Formula; Space group; experiment; Theory; Result
Ga2Mo2C; No. 194; -; r2SCAN; density of states N(E) averaged over approximately EF ± 0.2 eV 0.391 states/eV per atom
Ir2Ni3Fe2; No. 12; -; r2SCAN; "resistivity × MFP, worst axis 14.0 ×10⁻¹⁶ Ω m²; spin polarization of the current 31 %"
SiB24C; No. 118; -; r2SCAN; "shear modulus μ 215 GPa; modulus of elasticity in tension 480 GPa"
TeSe; No. 1; -; r2SCAN and r2SCAN+rVV10; low-frequency dielectric constant 24.1
Zn2Co3Ge2; No. 166; -; r2SCAN; "shear modulus μ 71.5 GPa; modulus of elasticity in tension 185 GPa; Poisson ratio (ν) 0.30; crystal density 8.50 g/cm3; bulk modulus under hydrostatic loading 149 GPa; elastic anisotropy (universal index) 0.24"
Sn2GaNaBr6; No. 146; -; r2SCAN+rVV10; "energy above the convex hull 93 meV atom⁻¹; cohesive energy per atom 2.91 eV per atom; crystal density 3.99 g/cm3; heat of formation with spin-orbit effects included -0.903 eV per atom"
Ga4Au5Ni; No. 12; -; r2SCAN; "hyperbolic window width 0.00 eV; absorptive part ε2 of the interband dielectric function averaged from 800 to 2500 nm 52"
AlLaGe; No. 109; Debye temperature = 436 K (LaPtSi-type tetragonal, calorimetric, heat capacity); PBEsol; "stiffness matrix element C33 171.3 GPa; stiffness matrix element C44 61.81 GPa; νH 0.226; aggregate compressional wave velocity VP 5.078 km/s; polycrystalline shear wave velocity 3.020 km/s; θD^el 351.0 K"